[MACE-MPA-0 (machine-learned potential)] Al2GaScO6 (P-3m1, no. 164): elastic constant C44 = 127.9 GPa, Poisson's ratio (Hill average) = 0.285, longitudinal speed of sound in a polycrystal = 8.677 km/s, transverse speed of sound in a polycrystal = 4.758 km/s, elastic Debye temperature = 726.8 K
[PET-MAD-S 1.6 (machine-learned potential)] Sn2Ag2YCa (P-3m1, no. 164): elastic constant C44 = 29.14 GPa, Poisson's ratio (Hill average) = 0.236, longitudinal speed of sound in a polycrystal = 3.841 km/s, transverse speed of sound in a polycrystal = 2.257 km/s, elastic Debye temperature = 257.1 K
[DFT-PBEsol] SrNi2O6 (P-31m): elastic constant C44 = 43.18 GPa, largest spin moment on one atom = 0.304 μB, Poisson's ratio (Hill average) = 0.344, longitudinal speed of sound in a polycrystal = 5.909 km/s, transverse speed of sound in a polycrystal = 2.885 km/s, elastic Debye temperature = 420.3 K
[PET-OMat-S (machine-learned potential)] Zn5Cu4Mn (P4/mmm, no. 123): elastic constant C44 = 80.25 GPa, Poisson's ratio (Hill average) = 0.320, longitudinal speed of sound in a polycrystal = 4.532 km/s, transverse speed of sound in a polycrystal = 2.333 km/s, elastic Debye temperature = 330.5 K
[DFT-HSE06] alpha-AgGaO2 (R-3m): elastic constant C44 = 14.59 GPa, Poisson's ratio (Hill average) = 0.357
[DFT-PBEsol] AlIrBe4 (F-43m, no. 216): elastic constant C44 = 169.0 GPa, Poisson's ratio (Hill average) = 0.148, longitudinal speed of sound in a polycrystal = 7.492 km/s, transverse speed of sound in a polycrystal = 4.816 km/s, elastic Debye temperature = 746.8 K
[PET-OMat-S+D3(BJ) (machine-learned potential)] Mg2GeO4 (P-3m1, no. 164): elastic constant C44 = 66.96 GPa, highest zone-centre vibration of the computed cell = 774.4 cm⁻¹, Poisson's ratio (Hill average) = 0.264, longitudinal speed of sound in a polycrystal = 7.093 km/s, transverse speed of sound in a polycrystal = 4.016 km/s, elastic Debye temperature = 596.5 K; vs experiment: Mg2GeO4 (Pnma): longitudinal speed of sound 7.4 km/s (polycrystal, 98.3% dense, 293 K, ultrasonic); Mg2GeO4 (olivine structure, Pnma): transverse speed of sound 4.16 km/s (polycrystal, bulk density 4.038 g/cm3)
[SevenNet-l3i5 (machine-learned potential)] Cd2Ga2O5 (R3m): elastic constant C44 = 21.94 GPa, Poisson's ratio (Hill average) = 0.432, longitudinal speed of sound in a polycrystal = 5.085 km/s, transverse speed of sound in a polycrystal = 1.760 km/s, elastic Debye temperature = 252.3 K
[PET-OMat-S (machine-learned potential)] ZnNiRhLa (R3m, no. 160): elastic constant C44 = 16.77 GPa, Poisson's ratio (Hill average) = 0.304, longitudinal speed of sound in a polycrystal = 3.599 km/s, transverse speed of sound in a polycrystal = 1.909 km/s, elastic Debye temperature = 236.2 K
[DFT-PBEsol] YCd (Pm-3m, no. 221): elastic constant C44 = 47.20 GPa, Poisson's ratio (Hill average) = 0.301, longitudinal speed of sound in a polycrystal = 3.944 km/s, transverse speed of sound in a polycrystal = 2.104 km/s, elastic Debye temperature = 239.4 K
[SevenNet-l3i5+D3(BJ) (machine-learned potential)] GaCsSbH (P3m1, no. 156): elastic constant C44 = 15.41 GPa, Poisson's ratio (Hill average) = 0.317, longitudinal speed of sound in a polycrystal = 2.930 km/s, transverse speed of sound in a polycrystal = 1.516 km/s, elastic Debye temperature = 167.1 K
[SevenNet-l3i5+D3(BJ) (machine-learned potential)] Bi2Te2S (C2/m, no. 12): elastic constant C44 = 24.39 GPa, Poisson's ratio (Hill average) = 0.285
[SevenNet-l3i5 (machine-learned potential)] AgZnPS4 (I-4): elastic constant C44 = 16.83 GPa, highest zone-centre vibration of the computed cell = 489.4 cm⁻¹, Poisson's ratio (Hill average) = 0.345, longitudinal speed of sound in a polycrystal = 3.929 km/s, transverse speed of sound in a polycrystal = 1.911 km/s, elastic Debye temperature = 225.1 K
[DFT-PBEsol] Ga3In3N4As2 (P3m1, no. 156): elastic constant C44 = 22.78 GPa, Poisson's ratio (Hill average) = 0.359, longitudinal speed of sound in a polycrystal = 4.812 km/s, transverse speed of sound in a polycrystal = 2.260 km/s, elastic Debye temperature = 295.8 K
[MACE-MPA-0 (machine-learned potential)] CaCo4As2 (P42/mnm): elastic constant C44 = 84.45 GPa, Poisson's ratio (Hill average) = 0.278, longitudinal speed of sound in a polycrystal = 5.692 km/s, transverse speed of sound in a polycrystal = 3.154 km/s, elastic Debye temperature = 434.5 K
[PET-OMat-S (machine-learned potential)] YNaSSe (R3m, no. 160): elastic constant C44 = 20.41 GPa, Poisson's ratio (Hill average) = 0.240, longitudinal speed of sound in a polycrystal = 4.461 km/s, transverse speed of sound in a polycrystal = 2.608 km/s, elastic Debye temperature = 296.7 K
[DFT-PBEsol] SrNb2O6 (P-31m): elastic constant C44 = 36.92 GPa, highest zone-centre vibration of the computed cell = 730.6 cm⁻¹, Poisson's ratio (Hill average) = 0.316, longitudinal speed of sound in a polycrystal = 5.718 km/s, transverse speed of sound in a polycrystal = 2.968 km/s, elastic Debye temperature = 408.4 K
[MACE-MPA-0 (machine-learned potential)] Pt7Ru2 (P-31m, no. 162): elastic constant C44 = 79.00 GPa, Poisson's ratio (Hill average) = 0.345, longitudinal speed of sound in a polycrystal = 4.597 km/s, transverse speed of sound in a polycrystal = 2.238 km/s, elastic Debye temperature = 302.2 K
[PET-OMat-S (machine-learned potential)] Ga2ZnNi9 (P4/mmm, no. 123): elastic constant C44 = 107.3 GPa, Poisson's ratio (Hill average) = 0.324, longitudinal speed of sound in a polycrystal = 5.519 km/s, transverse speed of sound in a polycrystal = 2.815 km/s, elastic Debye temperature = 417.3 K
[SevenNet-l3i5 (machine-learned potential)] RbLi2YCl6 (R-3), on the lattice of RbLi2BiCl6: elastic constant C44 = 4.47 GPa, Poisson's ratio (Hill average) = 0.281, longitudinal speed of sound in a polycrystal = 3.092 km/s, transverse speed of sound in a polycrystal = 1.706 km/s, elastic Debye temperature = 180.0 K
[MACE-MPA-0 (machine-learned potential)] Co9MnV2 (P4/mmm, no. 123): elastic constant C44 = 140.1 GPa, Poisson's ratio (Hill average) = 0.267
[DFT (LDA)] Al2SrP2 (P6_3/mmc, no. 194): elastic constant C44 = 41.40 GPa, Poisson's ratio (Hill average) = 0.232, longitudinal speed of sound in a polycrystal = 6.466 km/s, transverse speed of sound in a polycrystal = 3.822 km/s, elastic Debye temperature = 450.3 K
[SevenNet-l3i5 (machine-learned potential)] CrN2 (P-6m2, no. 187): elastic constant C44 = 85.44 GPa, Poisson's ratio (Hill average) = 0.341, longitudinal speed of sound in a polycrystal = 9.428 km/s, transverse speed of sound in a polycrystal = 4.626 km/s, elastic Debye temperature = 778.3 K
[SevenNet-0 (machine-learned potential)] Sn3Ge2C (I-4m2, no. 119) (remark: doubtful: it relaxed to a cell whose proportions differ from the given one's by over 8%): elastic constant C44 = 11.72 GPa, Poisson's ratio (Hill average) = 0.412, Vickers hardness (empirical estimate) = 1.683 GPa, longitudinal speed of sound in a polycrystal = 3.584 km/s, transverse speed of sound in a polycrystal = 1.383 km/s, elastic Debye temperature = 161.0 K
[PET-OMAD-S (machine-learned potential)] ordered Cd0.8Mg0.2Te (R-3m, no. 166): elastic constant C44 = 30.83 GPa, Poisson's ratio (Hill average) = 0.304, longitudinal speed of sound in a polycrystal = 3.415 km/s, transverse speed of sound in a polycrystal = 1.811 km/s, elastic Debye temperature = 201.5 K
[PET-MAD-S 1.6 (machine-learned potential)] NbAlCN (P-6m2, no. 187): elastic constant C44 = 120.4 GPa, Poisson's ratio (Hill average) = 0.237, longitudinal speed of sound in a polycrystal = 8.556 km/s, transverse speed of sound in a polycrystal = 5.025 km/s, elastic Debye temperature = 772.1 K
[PET-OMAD-S (machine-learned potential)] SnCu2Mg (P4/mmm, no. 123): elastic constant C44 = 31.12 GPa, Poisson's ratio (Hill average) = 0.337, longitudinal speed of sound in a polycrystal = 4.165 km/s, transverse speed of sound in a polycrystal = 2.066 km/s, elastic Debye temperature = 274.8 K
[DFT-PBEsol] InAuHf (F-43m, no. 216): elastic constant C44 = 69.16 GPa, Poisson's ratio (Hill average) = 0.302, longitudinal speed of sound in a polycrystal = 4.046 km/s, transverse speed of sound in a polycrystal = 2.156 km/s, elastic Debye temperature = 257.3 K
[MACE-MPA-0 (machine-learned potential)] CuMg2Ba (R3m, no. 160): elastic constant C44 = 12.31 GPa, Poisson's ratio (Hill average) = 0.282, longitudinal speed of sound in a polycrystal = 3.434 km/s, transverse speed of sound in a polycrystal = 1.891 km/s, elastic Debye temperature = 202.1 K
[DFT-PBEsol] chalcopyrite-type ZnGeP2: elastic constant C44 = 66.07 GPa, Poisson's ratio (Hill average) = 0.245, longitudinal speed of sound in a polycrystal = 6.000 km/s, transverse speed of sound in a polycrystal = 3.489 km/s, elastic Debye temperature = 426.7 K; vs experiment: Debye temperature 428 K (chalcopyrite, calorimetric, 0 K value, low-temperature specific heat)
[DFT-PBEsol] zircon VLuO4: elastic constant C44 = 46.49 GPa, highest zone-centre vibration of the computed cell = 905.5 cm⁻¹, Poisson's ratio (Hill average) = 0.334, longitudinal speed of sound in a polycrystal = 5.907 km/s, transverse speed of sound in a polycrystal = 2.946 km/s, elastic Debye temperature = 421.9 K
[PET-OMAD-S (machine-learned potential)] Hg4SeTe3 (R3m): elastic constant C44 = 9.91 GPa, Poisson's ratio (Hill average) = 0.376, longitudinal speed of sound in a polycrystal = 2.705 km/s, transverse speed of sound in a polycrystal = 1.206 km/s, elastic Debye temperature = 126.0 K